Calculated properties

| Formula | Symmetry | Case | Theory | Remark | Result | experiment |
|---|---|---|---|---|---|---|
| Ni4Ta3 | I4/mmm | - | r²SCAN | - | net magnetization 0.00 Bohr magnetons per atom | - |
| Li2ZrN2 | P-3m1 | -1.6% biaxial strain in the (0001) plane | PBEsol | - | longitudinal wave speed c_L in a polycrystal 8.334 km/s; polycrystalline transverse sound velocity 5.231 km/s; Debye temperature Θ_D from the average sound velocity 802.9 K | - |
| CdCa3N | Pm-3m | - | r²SCAN | - | ρ 3.43 g/cm^3; energy relative to competing phases 7 meV atom⁻¹; cohesive energy 3.11 eV per atom | - |
| InMg4Ca5 | P4/mmm | - | r²SCAN | - | ρ 2.24 g/cm^3; energy relative to competing phases 47 meV atom⁻¹; cohesive energy 2.15 eV per atom; total DOS at the Fermi energy 0.72 per eV per atom | - |
| L12 LuPt3 | - | - | PBE | - | calculated band gap 0.00 eV | - |
| TiTl2F6 | Fm-3m | - | HSE06 | - | calculated minimum vertical gap between the valence and conduction bands 5.16 eV | - |
| Cu4Mg3Ta2O10 | C2/m | - | r²SCAN | - | ρ 6.01 g/cm^3; energy relative to competing phases 61 meV atom⁻¹; cohesive energy 5.63 eV per atom | - |
| CsO2 | Fmmm | - | r2SCAN+U | - | ρ 3.80 g/cm^3 | CsO2 (tetragonal, I4/mmm): density = 3.8 g/cm³ |
| NaNCO | R3m | (11-20) in-plane biaxial strain of -1% | AM05 | - | calculated band gap 4.55 eV | - |
| WHoSiB2 | P2_1/m | interstitial H (H_i) | r²SCAN | 4f moments left out | E_bind (single H interstitial) -0.25 eV; ΔV on adding one H atom 0.6 Å³; change in total cell magnetisation on addition of one hydrogen atom 0.00 Bohr magnetons | - |
| hcp Mg | P63/mmc | at 8 GPa | r²SCAN | - | volume 19.4 Å³/atom | Mg (P63/mmc) at ambient pressure: volume = 23.24 Å³/atom (diffraction) |
| L12 LuPd3 | - | - | PBEsol | - | volume 16.2 Å³/atom | volume = 16.43 Å³/atom (diffraction) |